First-principles data

At the HSE06 level, K2Li2TiSe4 (space group C222) shows a computed band-gap energy of 2.5 eV.
At the LDA level, MgO2Pb (space group P4/nmm, no. 129) (+1.6% uniaxial strain along [001]) shows a computed smallest direct gap of 1.696 eV.
At the r²SCAN level, ZrOsIrGa (space group F-43m) shows a ΔHf of -0.6 eV per atom.
At the r²SCAN level, Gd3NiRh2Sn3 (space group P-62m, no. 189) shows a site magnetic moment (max.) of 7.08 Bohr magnetons, a μ_0M_s of 1.34 T, a magnitude of the spin polarisation P at the Fermi energy of 17 % and an energy gain of the FM state over the most stable alternative spin configuration of 0.0 meV per magnetic atom.
According to LDA, BaAl2ZrO6 (space group P21/m) (at 6 GPa) has a computed band-gap energy of 2.2 eV.
At the r²SCAN level, AuNa3Te2 (space group R-3c, no. 167) shows a ΔHf of -0.9 eV per atom.
According to GGA-PBE, CeP2Tc4 (space group Cmmm, no. 65) has a site magnetic moment (max.) of 0.31 Bohr magnetons, a μ_0M_s of 0.03 T, a magnitude of the spin polarisation P at the Fermi energy of 48 % and an energy gain of the FM state over the most stable alternative spin configuration of 0.0 meV per magnetic atom.
At the r²SCAN level, the (3 1 1) facet of P7SSn8 (space group Fm-3m, no. 225) shows a surface formation energy of 0.5 J/m^2.
At the GGA-PBE level, AuNb7 (space group Im-3m, no. 229) shows a density of states within about 0.4 eV of the Fermi energy of 0.897 states/eV per atom.
According to GW (G0W0@r²SCAN), FrBaCl3 (space group I4/mcm) (start: r²SCAN) has a computed band-gap energy of 7.8 eV.
At the VASP (HSE06 on PBE+U geometries) level, the (Ca, P) defect pair in the Ga19In17N36 layer (d = 30 nm) shows an energy level above the valence-band maximum (VBM) of 0.8035 eV, a nonradiative electron capture barrier of 0.120 eV, a log10(τ_SRH) of -8.45 s and an internal quantum efficiency (IQE) at a current density of 1000 A/cm² of 17.0 %.
At the GGA-PBEsol level, CGeLi2 (space group P6_3/mmc, no. 194) (remark: doubtful) shows a density of states within about 0.2 eV of the Fermi energy of 0.376 states/eV per atom.
At the PBE+D3(BJ) level, an atomically thin sheet of 2H-niobium disulfide (2 layers) shows an energy of cleavage of 0.5 J/m^2.
According to GGA-PBEsol, Mo3Ta2 (space group R-3m, no. 166) has a frequency of the lowest Γ-point optical mode (negative values denote imaginary frequencies) of 154.8 cm⁻¹, a phonon resistivity ρph perpendicular to c at T = 300 K of 5.223 uOhm cm, a ρph(300 K) along c of 6.338 uOhm cm, an EPC constant λ of 0.229 and an electronic mean free path at T = 300 K of 18.17 nm. In experiments on Mo0.6Ta0.4 (alloy, Im-3m), the resistivity is 21.2 μΩ cm (273 K, dc four-probe).
According to r²SCAN+rVV10, BrNbSe (space group P-4m2, no. 115) has a crystal density of 5.86 g cm⁻³, an energy relative to competing phases of 20 meV per atom and a cohesive energy Ec of 4.74 eV per atom.
At the r²SCAN level, BiGa2MgNi2 (space group P-3m1, no. 164) shows a ΔHf of -0.3 eV per atom.